* Ca12Ag6Sn (Im-3): r²SCAN reflectance (450 nm) 60 %, reflectance (550 nm) 61 %, reflectance (633 nm) 59 %, reflectance (650 nm) 60 %
* magnesium scandium sulfide (MgSc₂S₄) (C2/m, No. 12): HSE06 calculated least direct gap 2.20 eV [experiment: MgSc2S4 (Fd-3m): band gap = 3.0 eV (powder, 300 K, optical)]
* ScSb₃Se₂Te₄ (R3m, No. 160): r2SCAN+D3(BJ) lowest optical phonon at the zone centre (negative if imaginary) 17.87 cm⁻¹
* K₃Na₃SnI₈ (R3̄m, No. 166): r2SCAN+rVV10 volume 39.5 Å³ per atom
* Na₂Ho₂B₂TeO₁₀ (P2₁/c, No. 14): r2SCAN shifted to the HSE06 gap refractive index at long wavelengths 1.75, electronic permittivity 3.07, refractive index at 589 nm 1.77, birefringence at long wavelengths 0.018, birefringence at 589 nm 0.018, Abbe number 51
* YFeF₆ (Fm3̄m, No. 225): r2SCAN+U and HSE06 (remark: has imaginary modes) electronic permittivity 2.04, ionic permittivity 4.53, refractive index 1.43, birefringence 0.000, reflectance below the gap 0.031, electronic polarisability 8.54 Å³ per formula unit
* BaBi₂O₄ (C2/m, No. 12), P = 6 GPa: rVV10 lowest optical phonon at the zone centre (negative if imaginary) 43.96 cm⁻¹
* YSeI (Pmmn, No. 59): HSE06+BSE refractive index at 589 nm with excitons 2.603